According to PBEsol, CsRb2Cl3 (P-3m1) has a mean atomic volume of 31.0 Å^3/atom.
At the r²SCAN+rVV10 level, neodymium technetium nitride (Nd2TcN3) (Immm, #71) shows a mean atomic volume of 14.6 Å^3/atom.
At the r2SCAN level, BaSrTh2O6 (R3) shows a mean atomic volume of 17.9 Å^3/atom.
At the GFN1-xTB (tight binding) level, wurtzite InN (P63mc, #186) (at 20 gigapascals) shows a mean atomic volume of 14.7 Å^3/atom. As measured, InN (P63mc) at ambient pressure has a volume of 15.39 Å³/atom (diffraction).
According to PBE, SnSiO4 (Cmmm) (-1% uniaxial strain along [100]) has a mean atomic volume of 10.2 Å^3/atom.
At the r²SCAN+D4 level, (NO2)BrF6 (R-3, #148) shows a mean atomic volume of 13.3 Å^3/atom.
At the HSE06+D3 level, ordered CdI0.5Br1.5 (Pmn21, #31) shows a mean atomic volume of 29.8 Å^3/atom.
According to r2SCAN, intermetallic MgAuIn (R-3m, #166) has a mean atomic volume of 22.5 Å^3/atom.